First-principles data

ZnCrVO4 (Imma) | r2SCAN+U | formation energy per atom -2.29 eV atom⁻¹
Li₂MoO₃(TeO₃) (No. 14) | SCAN | formation energy per atom -1.96 eV atom⁻¹
MoNi₂ (No. 191) | MACE-MPA-0 (machine-learned potential) | formation energy per atom -0.05 eV atom⁻¹
CaTi₄Sn₃O₁₂ (No. 99) | r2SCAN | formation energy per atom -2.71 eV atom⁻¹
BaPd₂SbP (No. 139) | r2SCAN | formation energy per atom -0.85 eV atom⁻¹
magnesium selenate (No. 63) | r2SCAN+D3(BJ) | formation energy per atom -1.63 eV atom⁻¹; vs lab value: MgSeO4 (phase not stated): formation enthalpy -968.51 kJ/mol (298 K)
tantalum(IV) oxide (No. 12) | r2SCAN+rVV10 | formation energy per atom -2.87 eV atom⁻¹
PdGa (P213) | HSEsol | formation energy per atom -0.84 eV atom⁻¹; vs lab value: formation enthalpy -143 kJ/mol, or -0.742 eV per atom (by high-temperature direct synthesis calorimetry)
Sc₄AgS₂ (No. 63) | r2SCAN | formation energy per atom -1.30 eV atom⁻¹
SrPdAuAl₂ (No. 129) | r2SCAN | formation energy per atom -0.70 eV atom⁻¹
C₁₅H₁₁ClN₂O₃ (No. 2) | r2SCAN+rVV10 | formation energy per atom -0.09 eV atom⁻¹
Mo₄Cr₂Zn₃C₃ (No. 15) | r2SCAN | formation energy per atom 0.00 eV atom⁻¹
SnPOF₇ (No. 61) | r2SCAN+rVV10 | formation energy per atom -2.65 eV atom⁻¹
KCaAs (No. 129) | r2SCAN+rVV10 | formation energy per atom -1.04 eV atom⁻¹
BaNi₂Sn (No. 59) | r2SCAN | formation energy per atom -0.31 eV atom⁻¹
Ca₃GaSbO₇ (No. 107) | HSE06 | formation energy per atom -2.33 eV atom⁻¹
LaAg₂O₄ (No. 15) | r2SCAN | formation energy per atom -1.49 eV atom⁻¹
In₉GaBi₂ (No. 123) | r2SCAN | formation energy per atom 0.05 eV atom⁻¹
Hf4TiIn (C2/m) | r2SCAN | formation energy per atom -0.05 eV atom⁻¹
Ti₃NbNi₂ (No. 123) | PET-OMat-S (machine-learned potential) | formation energy per atom -0.23 eV atom⁻¹
V₄MnRu (No. 65) | r2SCAN | formation energy per atom -0.26 eV atom⁻¹
Aurivillius-phase Bi₂W₂O₉ (No. 60) | r2SCAN | formation energy per atom -1.99 eV atom⁻¹
SrGa₂H₆ (No. 160) | r2SCAN+rVV10 | formation energy per atom -0.09 eV atom⁻¹
Fe₃Al₄ (No. 139) | r2SCAN | formation energy per atom -0.20 eV atom⁻¹
Mg₂Sn₂SbPAs₂ (No. 1) | HSE06 | formation energy per atom -0.33 eV atom⁻¹
Nb2Co2InBi (I-42d) | r2SCAN | formation energy per atom -0.06 eV atom⁻¹
ZrMo₂N (No. 129) | r2SCAN | formation energy per atom -0.94 eV atom⁻¹
Sr₃CeS₇ (No. 44) | r2SCAN+rVV10 | formation energy per atom -1.92 eV atom⁻¹
ZrPtZn (Pnma) | r2SCAN | formation energy per atom -0.88 eV atom⁻¹
MgMoCl6 (R-3) | TM | formation energy per atom -1.31 eV atom⁻¹
B2 OsAl | optB88-vdW | formation energy per atom -0.38 eV atom⁻¹; vs lab value: formation enthalpy -77 kJ/mol (powder, direct synthesis calorimetry)
sodium aluminum hexafluoride (No. 14) | revTPSS | formation energy per atom -3.10 eV atom⁻¹; vs lab value: formation enthalpy -3312 kJ/mol (298 K, Kubaschewski's thermochemical tables)